Computed values

r2SCAN predicts that Ga1 Mg3 Pt12 (No. 123) has a mean Bader basin volume (Mg) of 4.9 Å³, a mean Bader basin volume (Pt) of 18.0 Å³ and a mean Bader basin volume (Ga) of 10.2 Å³.
r2SCAN+U gives Al1 Ge1 Mn1 O5 (No. 58) an elastic constant (C11) of 170 GPa, an elastic constant (C12) of 82.2 GPa, an elastic constant (C13) of 87.9 GPa, an elastic constant (C22) of 195 GPa, an elastic constant (C23) of 83.2 GPa and an elastic constant (C33) of 286 GPa.
r2SCAN predicts that Ag1 Lu1 O2 Y1 (No. 107) has a lowest optical phonon at the zone centre (negative if imaginary) of 67.92 cm⁻¹.
r2SCAN with HSE06 band edges predicts that a Nb substitutional on Si in As1 Mg2 P3 Si2 (No. 5) has a zero phonon line (electron capture at charge +1) of 0.97 eV, a relaxation energy (electron capture at charge +1) of 0.14 eV, a mean phonon energy (electron capture at charge +1) of 37 meV, a lower bound on the Huang Rhys factor (electron capture at charge +1) of 3.7, a classical barrier to nonradiative capture (electron capture at charge +1) of 1.26 eV and an emission peak if radiative (electron capture at charge +1) of 0.83 eV.
r2SCAN + SOC gives electrons in InGa2N3 (Cmc21) a Seebeck coefficient at 600 K (doping 1e+18 per cm³) of -332 μV/K, a Seebeck coefficient at 600 K (doping 1e+19 per cm³) of -153 μV/K and a Seebeck coefficient at 600 K (doping 1e+20 per cm³) of -48 μV/K.
HSE06 gives Na1 O3 Rb1 Ti1 (No. 15) a computed least direct gap of 5.39 eV and a computed band gap with spin-orbit coupling of 5.32 eV.
PBEsol gives Hf1 O8 Sn3 (No. 65) (-2.25% isotropic strain within the (100) plane) an energy relative to the unstrained cell of 21.75 meV/atom and a mean in-plane stress, positive in tension of -12.84 GPa.
r2SCAN predicts that C1 N4 Sr4 (No. 62) has a shear modulus of 21 GPa and a Young's modulus of 55 GPa.
r2SCAN+U predicts that AgMgNiF6 (C2/c) has a magnetisation of 0.11 T.
rVV10 gives Bi2 Se2 Te1 (No. 12) a volume of 32.1 Å³/atom. As measured, Bi2 Se2 Te1 (R-3m) has a volume of 29.43 Å³/atom (diffraction).
r2SCAN with HSE06 band edges gives a Sr self-interstitial in Al2 P4 Sr3 (No. 15) (growth conditions giving the lowest defect formation energy) a formation energy with Fermi level in mid gap of 2.77 eV.
r2SCAN+rVV10 predicts that C₈H₁₄CaN₄O₈S₂ (No. 2) has a field gradient Vzz (Ca) of -0.57 ×10²¹ V/m², a field gradient's asymmetry (Ca) of 0.86, a quadrupole coupling size (Ca) of 0.562 MHz and a highest NQR line (Ca) of 0.111 MHz.
r2SCAN gives Ba2Mg3In2 (C2/m) an elastic constant (C44) of 20.8 GPa, an elastic constant (C55) of 10.7 GPa, an elastic constant (C66) of 21.1 GPa, an elastic constant (C15) of 0.2 GPa, an elastic constant (C25) of -3.9 GPa and an elastic constant (C35) of 2.0 GPa.
r2SCAN+rVV10 predicts that the ML GaS/Sn(100) interface has a unrelaxed work of separation of 0.294 J/m², a spacing of 3.483 Å, a work function of the contact of 4.199 eV and a change of vacuum level on adding the sheet of 0.018 eV.
r2SCAN gives a Br interstitial in non-crystalline O₆₆.₆₇Zr₃₃.₃₃ (site-mean value, ε_F = 0 at VBM, with solid Br₂ as the reservoir) (remark: the same calculation in HSE06 failed its lab check; a learned potential made the glass) a formation energy (charge +1) of 0.77 eV, a formation energy (charge 0) of 2.44 eV and a formation energy (charge -1) of 3.14 eV.
HSE06 with r2SCAN's spin-orbit shift predicts that an arsenene/HfNI heterobilayer has a computed lower sheet's gap of 1.37 eV and a computed upper sheet's gap of 2.12 eV.